At the DFT-LDA level, CaInO2Cl (C2/m) shows an atomic volume of 17.4 Å3/atom.
At the r2SCAN meta-GGA level, Ag3V4O12 (P2/c) shows an atomic volume of 14.5 Å3/atom.
According to r2SCAN+D3(BJ), Cu4ZnAl (C2/m) has an atomic volume of 11.9 Å3/atom.
According to r2SCAN meta-GGA, Ag2HgSiTe4 (I-4) has an atomic volume of 31.7 Å3/atom.
According to PET-MAD-S 1.6 (machine-learned potential), H4PbNCl3 (R3) (at p = 4 GPa) has an atomic volume of 17.4 Å3/atom.
According to DFT (PBEsol), Sc2ZrPd (P4/mmm) has an atomic volume of 19.9 Å3/atom.
At the HSE06 hybrid DFT level, Ti6N (P-31m) shows an atomic volume of 15.2 Å3/atom.
According to r2SCAN meta-GGA, LiSbTe3O12 (P2) has an atomic volume of 12.3 Å3/atom.
According to r2SCAN meta-GGA, Y6CuAg5 (Immm) has an atomic volume of 23.3 Å3/atom.
Measurements on InSb (F-43m) find a volume of 33.98 Å³/atom (diffraction). According to N12, InSb (Pmna) has an atomic volume of 26.9 Å3/atom.
At the r2SCAN+rVV10 level, CoSnAl2 (Cmcm) shows an atomic volume of 15.8 Å3/atom.
At the r2SCAN+U level, Cd2MnPuO6 (R-3) shows an atomic volume of 12.6 Å3/atom.
According to r2SCAN meta-GGA, La2RhIn3 (Pmm2) has an atomic volume of 26.9 Å3/atom.
According to r2SCAN+U, Nd2CoPtO6 (P2_1/c) has an atomic volume of 12.3 Å3/atom.
At the r2SCAN+U level, BaMgCoF7 (P2_1/c) shows an atomic volume of 12.9 Å3/atom.
According to GAM, LaPb2 (I4_1/amd) has an atomic volume of 36.9 Å3/atom.
At the r2SCAN meta-GGA level, LiRhP2O7 (P2_1) shows an atomic volume of 11.7 Å3/atom.
As measured, RuAl (Pm-3m) has a volume of 13.39 Å³/atom (diffraction). At the BEEF-vdW level, RuAl (R-3m) shows an atomic volume of 13.6 Å3/atom.
According to r2SCAN meta-GGA, Rb2TaTe3O12 (R-3m) has an atomic volume of 15.3 Å3/atom.
According to r2SCAN meta-GGA, Be3Ga8GeSi2B2As16 (P1) has an atomic volume of 20.1 Å3/atom.
At the r2SCAN meta-GGA level, Ni3IrSb8 (P2/m) shows an atomic volume of 21.6 Å3/atom.
According to GFN1-xTB (tight binding), Ga7NP3As3 (R3m) (at p = 4.5 GPa) has an atomic volume of 20.4 Å3/atom.
According to r2SCAN meta-GGA, Mg3InGa8 (P3m1) has an atomic volume of 19.1 Å3/atom.
In the lab, SrMo2O5(SeO3)2 (P-1) shows a volume of 14.75 Å³/atom (200 K, diffraction). At the r2SCAN+rVV10 level, SrMo2O5(SeO3)2 (P-1) shows an atomic volume of 14.5 Å3/atom.
At the r2SCAN meta-GGA level, Ta5Mo4Mn (C2/m) shows an atomic volume of 16.4 Å3/atom.
According to DFT (PBEsol), Sn7Pb6Si (R3m) has an atomic volume of 36.3 Å3/atom.
In experiments on AlH3 (Pnnm), the volume is 9.52 Å³/atom (293 K, diffraction). According to vdW-DF-C09, AlH3 (R-3c) has an atomic volume of 8.2 Å3/atom.
In the lab, AgAlS2 (P3m1) shows a volume of 18.14 Å³/atom (diffraction). According to PET-OMat-S+D3(BJ) (machine-learned potential), silver aluminum sulfide (AgAlS2) (R-3m) has an atomic volume of 19.3 Å3/atom.
According to r2SCAN+SOC, Hf3ScAg4 (I4mm) has an atomic volume of 19.4 Å3/atom.
In experiments on CaSnO3 (Pm-3m), the volume is 10.97 Å³/atom (diffraction). According to PBEsol+D3(BJ), calcium stannate (CaSnO3) (Cmcm) has an atomic volume of 11.9 Å3/atom.
According to r2SCAN meta-GGA, Ti4IrSb2 (I4/mcm) has an atomic volume of 19.6 Å3/atom.
At the r2SCAN meta-GGA level, CaRuSi2 (P21/m) shows an atomic volume of 18.1 Å3/atom.